r2SCAN+U+rVV10 run on CdMnInBr5 (C2/c) finished: volume = 31.7 Å³ per atom
PET-MAD-S 1.6 (machine-learned potential) run on Bi3Zn2Mg2K (R-3m) finished: volume = 30.1 Å³ per atom
r2SCAN meta-GGA run on Ga5Co2Ba (Immm) finished: volume = 18.6 Å³ per atom
HSE06+D3(BJ) run on SnTaZrTe6 (P3m1) finished: volume = 27.3 Å³ per atom
r2SCAN+rVV10 run on Ru3SrNaAs3 (P4/nmm) finished: volume = 19.3 Å³ per atom
r2SCAN meta-GGA run on VAgCaO4 (Pnma) finished: volume = 13.8 Å³ per atom [lab value: volume 13.83 Å³/atom (diffraction)]
r2SCAN meta-GGA run on AgLiC2 (P-6m2), +3% biaxial strain in the (0001) plane finished: volume = 17.3 Å³ per atom
DFT-LDA run on ordered Mg0.25Hg0.75Te (P-43m) finished: volume = 33.3 Å³ per atom
r2SCAN meta-GGA run on ZrCu2BeS4 (C2) finished: volume = 18.5 Å³ per atom
r2SCAN+rVV10 run on C12H11NO2 (P-1) finished: volume = 9.3 Å³ per atom [lab value: volume 9.49 Å³/atom (293 K, diffraction)]
r2SCAN meta-GGA run on wurtzite-derived Mg2SbN3 (Cmc21) finished: volume = 13.5 Å³ per atom
r2SCAN meta-GGA run on Zn2Lu2O5 (Pc) finished: volume = 13.0 Å³ per atom
MACE-MPA-0 (machine-learned potential) run on Cu5Co (P4/mmm) finished: volume = 11.9 Å³ per atom
r2SCAN+U run on delafossite CrCuO2 finished: volume = 10.9 Å³ per atom [lab value: volume 10.91 Å³/atom (diffraction)]
HSE06 hybrid DFT run on MoO3 (Pnma) finished: volume = 14.6 Å³ per atom [lab value: volume 12.68 Å³/atom (293 K, diffraction)]
r2SCAN+rVV10 run on NH4H2PO2 (Cmme) finished: volume = 8.1 Å³ per atom [lab value: volume 8.51 Å³/atom (diffraction)]
r2SCAN+rVV10 run on CaPbMnSe3 (Cmcm) finished: volume = 25.9 Å³ per atom
DFT (PBEsol) run on Ni2Cu2TeO6 (C2/m) finished: volume = 11.0 Å³ per atom
r2SCAN+U run on Ba2CuZnMn2F14 (C2/c) finished: volume = 13.1 Å³ per atom
r2SCAN meta-GGA run on LaMg2GeN (Cmcm) finished: volume = 18.9 Å³ per atom
OFR2 run on ordered Si1.5Ge0.5C3 (Cm), +1.5% biaxial strain in the (100) plane finished: volume = 10.5 Å³ per atom
r2SCAN+rVV10 run on Rb3Pm2AcTe6 (C2/m) finished: volume = 39.9 Å³ per atom
r2SCAN+rVV10 run on La4Ir2Ag (R-3m) finished: volume = 30.7 Å³ per atom
DFT (PBEsol) run on AlCoIrTi (F-43m) finished: volume = 13.2 Å³ per atom